DFT results

Calculations on Zr4CuNi (I422) with MACE-MPA-0 (machine-learned potential) yield a volume of 19.0 Å3/atom. Calculations on CeP₆N₁₂H₄ (Fmm2, No. 42) with DFT (r2SCAN) yield a volume of 10.8 Å3/atom. With DFT (r2SCAN), we obtain for Rb₂TlAuH₆ (Fm3̄m, No. 225) a volume of 15.4 Å3/atom. Calculations on C₁₄H₁₈Br₂At₂N₂ (P1̄, No. 2) (under uniaxial strain of +0.75% in the [100] direction) with PET-MAD-S 1.6 (machine-learned potential) yield a volume of 14.0 Å3/atom. Experimentally, TiS3 (P21/m) has a volume of 18.12 Å³/atom (293 K, diffraction). Calculations on TiS₃ (Cmcm, No. 63) with r²SCAN+rVV10 yield a volume of 18.9 Å3/atom. Calculations on TbCo₂In (Pmma, No. 51) with DFT (r2SCAN) yield a volume of 18.1 Å3/atom. Calculations on Hf₁₅WO₃₂ (P1, No. 1) with DFT (r2SCAN) yield a volume of 11.1 Å3/atom. Calculations on RbNb3O8 (Pmmn) with DFT (r2SCAN) yield a volume of 16.2 Å3/atom.